Computed values

r²SCAN run on ScHfRh2 [Fm-3m, no. 225] finished: reflectance (450 nm) = 31 %, reflectance (550 nm) = 35 %, reflectance (633 nm) = 46 %, reflectance (650 nm) = 48 %
r2SCAN+U run on CrZrVO6 [P4_2nm, no. 102] finished: energy of formation = -2.8 eV/atom
LDA run on HgTe [P3_221, no. 154] finished: calculated band gap = 0.7 eV; vs lab value: HgTe (F-43m): band gap 0 eV (a semimetal, at an unstated temperature)
r²SCAN run on Na2BiInSe4 [P2/m, no. 10] finished: lowest optical phonon at the zone centre (negative if imaginary) = 51.73 cm⁻¹